AuSn2 (Pnnm), +1.5% biaxial strain in the (010) plane | GGA-PBEsol | cell volume per atom 25 Å³/atom [observed: unstrained AuSn2 (Pbca): volume = 23.88 Å³/atom (diffraction)]
orthorhombic Ge₂C (Cmmm) | r2SCAN meta-GGA | cell volume per atom 19 Å³/atom
tetragonal Ti₅MoIr₄ (P4/mmm) | r2SCAN meta-GGA | cell volume per atom 15 Å³/atom
trigonal RbKZrF₆ (P3̄1c) | r2SCAN meta-GGA | cell volume per atom 21 Å³/atom
In2AlP3 (P-3m1), -2% biaxial strain in the (0001) plane | vdW-DF3-opt2 | cell volume per atom 19 Å³/atom
triclinic Ba₅Ti₂N₆ (P1̄) | r2SCAN meta-GGA | cell volume per atom 20 Å³/atom
trigonal Pd₂In₃ (P3̄m1) | GGA-PBE | cell volume per atom 21 Å³/atom
trigonal Ba₃NiTa₂O₉ (P3̄m1) | r2SCAN+U | cell volume per atom 14 Å³/atom [observed: volume = 13.53 Å³/atom (diffraction)]
rhombohedral Cr₇Mn (R3̄m) | r2SCAN meta-GGA | cell volume per atom 13 Å³/atom
rhombohedral ScGeSbSe₄ (R3m) | r2SCAN+rVV10 | cell volume per atom 25 Å³/atom
ZB InP | rev-vdW-DF2 | cell volume per atom 26 Å³/atom [observed: volume = 25.41 Å³/atom (diffraction)]
monoclinic Sn₃TeSe₆ (P2₁/m) | r2SCAN+rVV10 | cell volume per atom 28 Å³/atom